Simulation summary

[r2SCAN+rVV10] CuGa5Te8 (C2): volume = 29.7 Å³/atom
[DFT (r2SCAN)] tetragonal SnZnAu5 (P4/mmm): mean interband ε2 from 800 to 2500 nm = 45
[hybrid DFT (HSE06)] amorphous Ge34Se66 (remark: a learned potential made the glass): theoretical gap without tail states = 2.329 eV
[HISS] FeCo2Ga (Fm-3m) (remark: doubtful): volume = 12.5 Å³/atom; vs expt.: volume 11.80 Å³/atom (diffraction)
[DFT (r2SCAN)] orthorhombic InPdTi (Cmcm): quadrupole coupling size (Pd) = 47.3 MHz, highest NQR line (Pd) = 14.1 MHz, field gradient Vzz (In) = -10.7 ×10²¹ V/m², field gradient's asymmetry (In) = 0.19, quadrupole coupling size (In) = 200 MHz, highest NQR line (In) = 33.2 MHz
[r2SCAN+U] triclinic PuS2O9 (P-1): net magnetic moment = 0.00 μB/atom
[DFT (r2SCAN)] hexagonal PdLiSi (10-12) surface (P63/mmc): work function = 4.11 eV
[r2SCAN+rVV10 with HSE06 band edges] rhombohedral InSe(0001)/MgAl2Se4(0001) junction: valence offset (film less substrate) = -0.20 eV, conduction offset (film less substrate) = -1.03 eV